{"formula": "Ni2BiTe2 bilayer", "xc": "r2SCAN+rVV10", "remark": "this method failed a lab check: work of separation", "interfacial work of separation [J m-2]": 0.455}
{"formula": "orthorhombic TiO(SO4)", "sg": "Pnma, no. 62", "case": "(101) surface plane, O-terminated, with 2 O and S beneath, from the bulk band edges", "xc": "r²SCAN", "surface electron affinity (EA) [eV]": 6.4}
{"formula": "cubic Ga4GeS4", "sg": "Pa-3, no. 205", "xc": "r²SCAN", "energy above the convex hull [meV per atom]": 8, "crystal binding energy relative to isolated atoms [eV/atom]": 3.69, "D_calc [g cm⁻³]": 4.17}
{"formula": "tetragonal CuMg6CoO8", "sg": "P4/mmm, no. 123", "xc": "r2SCAN+U", "net spin moment [μB per atom]": 0.1}
{"formula": "tetragonal Mg2SnSiN4", "sg": "I-42m, no. 121", "case": "electron carriers", "xc": "r2SCAN with spin–orbit coupling", "maximum PF/τ at 300 K [×10¹⁰ W/(m K² s)]": 2.1, "maximum PF/τ at 600 K [×10¹⁰ W/(m K² s)]": 5.7, "maximum PF/τ at 900 K [×10¹⁰ W/(m K² s)]": 10}
{"formula": "tetragonal LaFe2As2", "sg": "I4/mmm, no. 139", "xc": "r²SCAN", "remark": "metallic, and in good metals electrons carry most of the heat", "Pugh's ratio B/G": 2.29, "longitudinal wave velocity [km s⁻¹]": 4.44, "shear wave velocity [km s⁻¹]": 2.33, "average speed of sound [km s⁻¹]": 2.61, "Debye temperature [K]": 291, "glass limit of κ_lat [W/(m·K)]": 0.71}
{"formula": "C15 LuFe2", "sg": "Fd-3m", "case": "(110) surface, ending in half a plane of Fe over LuFe", "xc": "r²SCAN", "μ_loc (topmost Fe atoms) [μB]": 2.79, "μ_loc (topmost Lu atoms) [μB]": 0.33}
{"formula": "orthorhombic MgThSe3", "sg": "Cmcm, no. 63", "xc": "r²SCAN", "volume [Å³/atom]": 25}
{"formula": "rhombohedral Y3ScO6", "sg": "R-3, no. 148", "case": "Mg_Sc, lattice site 3a (0 0 0), growth environment most favourable for its incorporation", "xc": "r2SCAN with HSE06 band edges", "ΔE_f(q = +1) with the Fermi energy at the VBM [eV]": 1.30, "ΔE_f(q = 0) with the Fermi energy at the VBM [eV]": 1.79, "ΔE_f(q = -1) with the Fermi energy at the VBM [eV]": 2.84}
{"formula": "hexagonal CsPbCO3F", "sg": "P-6m2, no. 187", "case": "+0.5% equibiaxial strain in (0001)", "xc": "HSE", "remark": "without LO-TO splitting", "highest-frequency Γ mode without LO–TO splitting [1/cm]": 1464, "observed": "unstrained CsPbCO3F (P-6m2): highest zone-centre phonon 1407 cm⁻¹ (vibrational spectroscopy)"}
{"formula": "cubic Tb2Ti2O7", "sg": "Fd-3m, no. 227", "xc": "r²SCAN", "Tb 5d orbital occupancy per atom": 1.2, "Tb 5d-band center vs. VBM (occupied states) [eV]": -2.94, "Ti 3d orbital occupancy per atom": 1.9, "Ti 3d-band center vs. VBM (occupied states) [eV]": -3.14, "O 2p orbital occupancy per atom": 4.9, "O 2p-band center vs. VBM (occupied states) [eV]": -2.21}
{"formula": "tetragonal ScCrAsO6", "sg": "P42nm, no. 102", "xc": "r2SCAN+U", "absolute value of eQV_zz/h at the chromium nucleus [MHz]": 32.7, "highest nuclear quadrupole resonance frequency of chromium [MHz]": 16.4, "arsenic electric field gradient (V_zz) [×10²¹ V/m²]": 0.77, "η of the EFG at As": 0.87, "absolute value of eQV_zz/h at the arsenic nucleus [MHz]": 5.78, "highest nuclear quadrupole resonance frequency of arsenic [MHz]": 3.23}
{"formula": "trigonal RbAg2SbS4", "sg": "P3221, no. 154", "xc": "HSE", "calculated E_g [eV]": 1.7}
{"formula": "cubic ordered InAs0.875P0.125", "sg": "F-43m, no. 216", "case": "temp. 600 K", "xc": "r2SCAN+rVV10", "median mean free path of heat carriers [nm]": 200, "median v_g (heat carriers) [km s⁻¹]": 2.3, "median relaxation time of heat-carrying phonons [ps]": 110}
{"formula": "monoclinic KCo2ScCl8", "sg": "C2/m, no. 12", "xc": "r2SCAN+U+rVV10", "minimum cobalt–chlorine bond distance d_min [angstrom]": 2.20, "minimum scandium–chlorine bond distance d_min [angstrom]": 2.46, "minimum potassium–chlorine bond distance d_min [angstrom]": 3.17}
{"formula": "orthorhombic Ni8Sn2Ge", "sg": "Immm, no. 71", "xc": "r²SCAN", "L* value": 79, "CIELAB a*": 1, "CIELAB b*": 12, "chroma C*": 12}
{"formula": "monoclinic C18H20O8P2Pb", "sg": "C2, no. 5", "xc": "r2SCAN+rVV10", "volume [Å³/atom]": 10}
{"formula": "orthorhombic SbTeI", "sg": "Pnma, no. 62", "xc": "optB86b-vdW", "net spin moment [μB per atom]": 0.0}
{"formula": "YTc2", "sg": "P63/mmc", "xc": "r²SCAN", "ħω_p (intraband, unscreened) [eV]": 4.02, "lowest unscreened intraband plasma energy over electric-field directions [eV]": 3.93, "lowest plasmon energy [eV]": 10.05, "localised surface plasmon Q factor (−ε_1/ε_2) for 633 nm light": 0.29, "absorptance averaged over the solar spectrum in the opaque limit [%]": 33, "daylight transmission at 10 nm thickness [%]": 16}
{"formula": "monoclinic As2Se3", "case": "Ru_i", "xc": "HSE", "(2+/1+) defect level above the top of the valence band [eV]": 0.97, "(2+/1+) defect level below the bottom of the conduction band [eV]": 1.10, "(1-/2-) defect level above the top of the valence band [eV]": 1.38, "(1-/2-) defect level below the bottom of the conduction band [eV]": 0.69}
{"formula": "trigonal Ni2AuTe3", "sg": "P-3m1, no. 164", "xc": "r²SCAN", "plasma energy ħω_p [eV]": 3.07, "rms Fermi velocity ⟨v_F²⟩^(1/2) [×10⁵ m/s]": 4.76, "ρ_0λ product [×10⁻¹⁶ Ω m²]": 26.3, "lowest plasma frequency ω_p [eV]": 2.67, "Drude plasma energy (maximum over directions) [eV]": 3.24, "ρ × λ (best axis) [×10⁻¹⁶ Ω m²]": 24.0}
{"formula": "triclinic CdGaAlSe3S", "sg": "P1, no. 1", "xc": "r2SCAN+rVV10", "energy above the convex hull [meV per atom]": 18, "crystal binding energy relative to isolated atoms [eV/atom]": 3.63, "D_calc [g cm⁻³]": 4.58}
{"formula": "orthorhombic C12H12N2O7", "sg": "P21212, no. 18", "xc": "r2SCAN+rVV10", "nitrogen electric field gradient (V_zz) [×10²¹ V/m²]": -2.91, "η of the EFG at N": 0.97, "absolute value of eQV_zz/h at the nitrogen nucleus [MHz]": 1.44, "highest nuclear quadrupole resonance frequency of nitrogen [MHz]": 1.43}
{"formula": "triclinic BeSb2F12", "sg": "P1, no. 1", "xc": "r2SCAN+rVV10", "energy above the convex hull [meV per atom]": 0.0, "crystal binding energy relative to isolated atoms [eV/atom]": 4.00, "D_calc [g cm⁻³]": 4.26, "ΔH_f (incl. SOC) [eV/atom]": -2.657}